First-principles data

According to r2SCAN, tetragonal Pb₂SnF₆ (P4/nmm) has a density of 7.19 g cm⁻³, a formation energy ΔEcp relative to the most competing phases of 8 meV per atom and an atomisation energy per atom of 4.08 eV per atom.

According to r²SCAN+rVV10, K2Na2PdH4 (I4/mmm) has an E_form of -0.28 eV per atom.

At the GLLB-SC level, zinc-blende ZnS (F-43m) (at 9 GPa) shows a calculated band gap of 4.30 eV. In experiments on ZnS (sphalerite, F-43m) at ambient pressure, the band gap is 3.6 eV (at Γ).

According to r2SCAN, AuGaSiSe4 (I-4) has an E_form of -0.44 eV per atom.

At the r2SCAN level, tetragonal NaCuCdI₄ (I-4) shows a net spin moment of 0.00 μB/atom.

According to r²SCANh, MgSnN2 (Pmc21) has a calculated band gap of 2.10 eV. Experimentally, MgSnN2 (alloy, Fm-3m) has a band gap of 2.3 eV.

At the optB88-vdW level, tetragonal IrCuIn₂ (P4/mmm) shows an average volume per atom of 17.4 Å^3/atom.

According to PBE, LiMgIr2 (Fm-3m) has a current spin polarization (I_maj − I_min)/(I_maj + I_min) of 0.0 %.

According to LDA, rhombohedral Bi (R-3m) (applied [1-100]–[0001] shear of +3%) has an E_strain of 1.698 meV per atom and a shear stress τ of 0.573 GPa.

At the PBE level, monoclinic BaSiOSe₂ (P2₁) shows a net spin moment of 0.00 μB/atom.

According to r²SCAN+rVV10, MoO3 (Pm) has a calculated direct gap Eg^dir of 1.56 eV. When MoO3 (orthorhombic alpha-MoO3, Pnma) is measured, the smallest direct gap is 3.2 eV (nanostructure, diffuse reflectance spectroscopy).

According to r2SCAN, rhombohedral Rb₂Si₄O₉ (R-3m) has a density of 3.60 g cm⁻³, a formation energy ΔEcp relative to the most competing phases of 128 meV per atom and an atomisation energy per atom of 5.78 eV per atom. As measured, Rb2Si4O9 (amorphous) has a density of 2.862 g/cm³.

At the r²SCAN level, beryllium-doped GaAs containing 50 mol% GaP, with a dopant concentration of 10^18.75 cm⁻³, grown at 850 °C and anion share 0.7 shows a log₁₀ of the hole density in cm⁻³ of 18.75, a log₁₀(compensating charge density/cm⁻³) of 13.78 and a supersaturation Δμ of -0.647 eV.

At the HSE06@PBE level, a sheet of WSeS (P-3m1) (1 layer) (remark: doubtful) shows a VBM depth below vacuum of 5.28 eV.

At the r2SCAN level, tetragonal YRu₂Ge₂ (I4/mmm) shows a density of 8.21 g cm⁻³, a formation energy ΔEcp relative to the most competing phases of -91 meV per atom, an atomisation energy per atom of 5.60 eV per atom and an electronic DOS g(EF) of 0.44 per eV per atom.

According to r2SCAN, tetragonal LiNi₂Al₄ (P4/mmm) has a formation energy ΔEcp relative to the most competing phases of 33 meV per atom and an electronic DOS g(EF) of 0.34 per eV per atom.

At the HSE06 level, anti-Ruddlesden-Popper Sr₄Sb₂O shows a calculated band gap of 1.54 eV.

At the r2SCAN level, cubic NiMo (Pm-3m) shows a mean density of states in a window of roughly ±0.2 eV centred on EF of 1.421 states/eV per atom, a direction-averaged Drude plasma frequency of 6.607 eV and a product of resistivity and electron mean free path, averaged over directions of 5.089 10⁻¹⁶ Ω m².

According to PBEsol+DMFT at 600 K with U = 6.8 eV and a fixed double counting, paramagnetic, ThCo4B (P6/mmm) (u: 6.8, double counting: fixed, kelvin: 600) has a band gap of the paramagnetic state from DMFT of 0.0 eV, a DMFT mass enhancement 1/Z of 1.9, a Sommerfeld coefficient γ per formula unit from DMFT of 58.9 mJ/(mol K²), a largest screened local moment along one axis from paramagnetic DMFT of 0.9 μB and a maximum instantaneous local moment along a single axis (DMFT) of 1.62 μB.

According to RPBE, the (210) surface of orthorhombic TaNiAs (Pnma) has an E_ads(C) from RPBE of 1.95 eV, an E_ads(O) from RPBE of -0.94 eV and a carbon adsorption energy minus oxygen adsorption energy calculated with the RPBE functional of 2.89 eV.

At the HSE06 level, orthorhombic CrOF (Pmmn) shows a calculated band gap of 4.09 eV.

According to HSE06, Sr8Bi4Ta3SbO24 (P-1) has a net spin moment of 0.00 μB/atom.

According to r²SCAN+rVV10, orthorhombic TlSnF₃ (Amm2) has an average volume per atom of 19.6 Å^3/atom.

According to r2SCAN, cubic Co₃IrN (Pm-3m) has a degree of spin polarization of the current of -23 %, a smallest principal value of the plasma frequency tensor of 4.67 eV, a maximum directional plasma frequency ωp,max of 4.67 eV, a ρλ figure of merit of 7.8 10⁻¹⁶ Ω m², a resistivity × electron MFP, best axis of 7.8 10⁻¹⁶ Ω m² and a ρλ along the worst axis of 7.8 10⁻¹⁶ Ω m².

According to a learned potential, quasi-harmonic to first order, on a structure that the potential relaxed and DFT didn't, hexagonal NaMo₃Te₃ (P6₃/m) has an orientationally averaged coefficient of linear thermal expansion α at 300 K from a machine-learned interatomic potential of 17.0 10⁻⁶/K, a Grüneisen parameter γ at 300 K (MLIP) of 1.11, a MLIP-predicted isochoric thermal pressure coefficient at 300 K of 1.83 MPa/K, a lattice thermal expansion coefficient (1/a)(da/dT) at 300 K with an ML potential of 21.5 10⁻⁶/K, a b-axis CTE at 300 K (ML potential) of 21.5 10⁻⁶/K and an αc (300 K, MLIP) of 8.1 10⁻⁶/K.

At the PBE level, cubic TaNiGa (F-43m) shows an average volume per atom of 15.8 Å^3/atom.

According to LAK, rhombohedral Ge₂ZrSnO₆ (R3m) (biaxially strained by +2% in the (10-10) plane) (remark: doubtful) has a hole effective mass (harmonic mean over directions) of 2.256 mₑ.

According to AM05, hexagonal YSeH (P-6m2) (+1.6% uniaxial strain parallel to [11-20]) has an average volume per atom of 16.4 Å^3/atom.

At the r²SCAN+D4 level, monoclinic P₂H₄Cl₂ (Cm) shows an E_form of -0.30 eV per atom.

At the r2SCAN level, Ti5Sn2S12 (C2/m) shows a density of 3.27 g cm⁻³, a formation energy ΔEcp relative to the most competing phases of 23 meV per atom and an atomisation energy per atom of 4.70 eV per atom.

According to r2SCAN, rhombohedral Pb₄Bi₃Te₉ (R-3m) has a net spin moment of 0.00 μB/atom.

At the PET-OMat-S (machine-learned potential) level, tetragonal ordered Cd₀.₅Zn₀.₅S (P-4m2) shows an E_form of -0.72 eV per atom.